Simulation summary

We ran HSE06 with spin-orbit coupling where it matters on thallium monoiodide (TlI) [Cmcm] and found that its average electron effective mass is 0.39 m₀. We ran PBE+D3 on antifluorite dilithium telluride [Fm-3m] (+2.4% uniaxial strain parallel to [111]) (remark: doubtful) and found that its average electron effective mass is 0.31 m₀. When ordered In0.5Al0.5O [I-42d] is calculated with r2SCAN, the average electron effective mass is 0.54 m₀. We ran mBJ on anti-CdCl2-type dicesium oxide (under 1.5 GPa pressure) (remark: doubtful) and found that its average electron effective mass is 0.45 m₀. When zinc-blende ZnO (-2.4% uniaxial strain parallel to [110]) is calculated with PBE, the average electron effective mass is 0.12 m₀. As measured, unstrained ZnO (P63mc) has an electron mass of 0.24 mₑ. We ran r2SCAN+rVV10 on lithium hexafluoroplumbate(IV) (Li2PbF6) [R-3] and found that its average electron effective mass is 1.03 m₀. When A-type yttrium sesquioxide is calculated with PBEsol, the average electron effective mass is 0.78 m₀. When Al2GaPSb2 [Cm] is calculated with PBEsol, the average electron effective mass is 0.22 m₀. We ran r2SCAN on ordered Mg0.75Zn0.25O [Pm-3m] (-3% biaxial strain parallel to (001), zero out-of-plane strain) and found that its average electron effective mass is 0.32 m₀. We ran LDA on rock-salt strontium monosulfide (+3.6% biaxial strain parallel to (001), zero out-of-plane strain) (remark: doubtful) and found that its average electron effective mass is 0.42 m₀. We ran PBEsol on ordered Sc0.75Al0.25N [I4/mmm] (biaxially strained by -1% in the (001) plane) (remark: doubtful: the gap is so narrow that the bands may be inverted) and found that its average electron effective mass is 0.19 m₀. We ran PBEsol on Al2BInN4 [P-42m] (+1% uniaxial strain parallel to [001]) and found that its average electron effective mass is 0.27 m₀. We ran r2SCAN on BeS2Zn [P-4m2] and found that its average electron effective mass is 0.41 m₀. When AgPN2 [I-42d] is calculated with PBE, the average electron effective mass is 0.43 m₀. We ran r2SCAN on AsMgNa [Pnma] and found that its average electron effective mass is 0.14 m₀. We ran mBJ on AsB2Sb [R3m] (ε = +1.5% along [0001], all other strain components zero) and found that its average electron effective mass is 0.32 m₀. When gamma-copper monoiodide [F-43m] is calculated with r2SCAN+D3(BJ), the average electron effective mass is 0.18 m₀. In the lab, CuI (F-43m) shows an electron mass of 0.3 m_e (γ, zincblende). We ran WC on KLaO6Ti2 [Amm2] (at the lattice parameters of KLaZr2O6) and found that its average electron effective mass is 1.89 m₀. When S2TlY [R-3m] is calculated with r2SCAN+rVV10, the average electron effective mass is 0.94 m₀. When monoclinic zirconium(IV) oxide is calculated with PBE, the average electron effective mass is 1.65 m₀. When rock-salt BaTe [Fm-3m] (-1% biaxial strain in the (110) plane) is calculated with PBE+D3(BJ) (remark: doubtful), the average electron effective mass is 0.28 m₀. When ordered Hg0.5Zn0.5S [P6_3mc] is calculated with PBEsol, the average electron effective mass is 0.06 m₀. We ran LDA on CuKTe [P4/nmm] and found that its average electron effective mass is 0.31 m₀. When MgZnTe2 [P-4m2] is calculated with PBE, the average electron effective mass is 0.14 m₀. We ran r2SCAN+rVV10 on wurtzite MgTe [P63mc] and found that its average electron effective mass is 0.20 m₀. We ran PBEsol on ilmenite-type magnesium titanium trioxide (remark: doubtful) and found that its average electron effective mass is 3.60 m₀. We ran GFN1-xTB (tight binding) on B2NP [Cm] and found that its average electron effective mass is 1.56 m₀. We ran LDA on I2MgO6 [P2_1] (applied [010]–[001] shear of +4.5%) (remark: doubtful: the k-points may have missed a band edge, or a crossing of bands) and found that its average electron effective mass is 2.43 m₀. We ran WC on rock-salt calcium monosulfide and found that its average electron effective mass is 0.40 m₀. We ran PBEsol on InGaO3 [Cm] (+1.2% biaxial strain in the (001) plane) and found that its average electron effective mass is 0.18 m₀. We ran rev-vdW-DF2 on h-boron nitride [P6_3/mmc] (ε = +2.4% along [11-20], all other strain components zero) and found that its average electron effective mass is 0.52 m₀. We ran PBEsol+D3 on zinc-blende ZnS [F-43m] (at 3 GPa) and found that its average electron effective mass is 0.17 m₀. Experimentally, ZnS (cubic, F-43m) at ambient pressure has an electron mass of 0.34 m_e.